Calculated properties

Calculations on PHSF2 (P21/c) with r²SCAN+rVV10 yield a density of states effective mass for electrons of 1.5 m0, an effective density of states in the conduction band at 300 K of 4.6e+19 cm⁻³, an energy difference between the first and second conduction bands of 0.08 eV, a hole effective mass m_h* of 8.5 m0, a hole density-of-states effective mass of 15 m0 and an effective DOS N_v (T = 300 K) of 1.5e+21 cm⁻³.
Calculations on glassy Se71As29 with r²SCAN (remark: a learned potential made the glass) yield a static relative permittivity ε_r of 10.306.
With r²SCAN, we obtain for monoclinic Y8RhAg2 (C2/m, No. 12) a mean Bader charge on yttrium atoms of 1.12 e, a mean Bader charge on rhodium atoms of -3.47 e and a mean Bader charge on silver atoms of -2.74 e.
Calculations on tetragonal K3CoBr5 (I4/mcm, No. 140) with r²SCAN+U+rVV10 shifted to the HSE06 gap yield a n(0) of 1.72, an ion-clamped dielectric constant of 2.96, a n(589 nm) of 1.75, an optical birefringence (λ → ∞) of 0.016, a birefringence at 589 nm of 0.018 and an Abbe number of 31.
Calculations on tetragonal MgAg2SiTe4 (I-42m, No. 121) with GGA-PBEsol yield a direction-averaged hole mass m_h (harmonic mean) of 0.195 m0, a Hill-averaged shear modulus G_H of 14.04 GPa, an E_Hill of 38.28 GPa, an elastic stiffness coefficient c11 of 59.18 GPa and an elastic stiffness coefficient c12 of 41.82 GPa.
With r²SCAN+rVV10, we obtain for monoclinic elemental sulfur (C2, No. 5) a bulk modulus of 14 GPa. In experiments on S (orthorhombic, Fddd), the bulk modulus is 7.7 GPa.
Calculations on rhombohedral CsZn2NpCl8 (R-3, No. 148) with r²SCAN+rVV10 yield a magnetization M of 0.33 μB per atom.
Calculations on tetragonal cesium tetrachloroplatinate(II) (P4/mmm, No. 123) with r²SCAN+rVV10 yield a cell volume per atom of 35.5 Å³/atom. Experiment gives Cs2PtCl4 (Cmcm) a volume of 37.50 Å³/atom (diffraction).
Calculations on A-type yttrium sesquioxide (+2.4% biaxial strain parallel to (0001), zero out-of-plane strain) with mBEEF yield an energy difference ΔE with respect to the unstrained lattice of 18.02 meV atom⁻¹ and a mean biaxial stress (tension positive) of 8.572 GPa.
With r²SCAN+rVV10, we obtain for monoclinic C14H17ClO3S (P21, No. 4) a S-site V_zz of -28.3 ×10²¹ V/m², an electric field gradient asymmetry η at the sulfur nucleus of 0.56, a S quadrupolar coupling magnitude of 47.4 MHz, a highest-frequency S NQR line of 24.9 MHz, a Cl-site V_zz of 34.0 ×10²¹ V/m² and an electric field gradient asymmetry η at the chlorine nucleus of 0.06.
Calculations on tetragonal CaGaAlTe4 (P4/nbm, No. 125) with r²SCAN yield an electron band mass of 0.26 m0.
Calculations on tetragonal Ti2Co2Zn (P4/mbm, No. 127) with r²SCAN yield a Neel temperature of 179 K, a mean-field ordering temperature of 214 K, a magnon bandwidth of 370 meV and a maximum magnon velocity v_max of 90 km/s.
Calculations on monoclinic NaBi(CO3)2 (C2/c, No. 15) with r²SCAN yield a Na-site V_zz of 0.49 ×10²¹ V/m², an electric field gradient asymmetry η at the sodium nucleus of 0.52, a Na quadrupolar coupling magnitude of 1.24 MHz, a highest-frequency Na NQR line of 0.647 MHz, a Bi-site V_zz of 19.8 ×10²¹ V/m² and an electric field gradient asymmetry η at the bismuth nucleus of 0.62.
Calculations on trigonal Al3AsSb2 (P3m1, No. 156) with GGA-PBEsol yield a bulk modulus of 58 GPa.
Calculations on rhombohedral SbBPAs (R3m, No. 160) with RPA@r²SCAN yield a formation energy from the elements of -0.01 eV per atom.
Calculations on Ag2Zn2Al3 (C2/m) with r²SCAN yield a R at λ = 450 nm of 78 %, a R at λ = 550 nm of 77 %, a R at λ = 633 nm of 74 % and a R at λ = 650 nm of 74 %.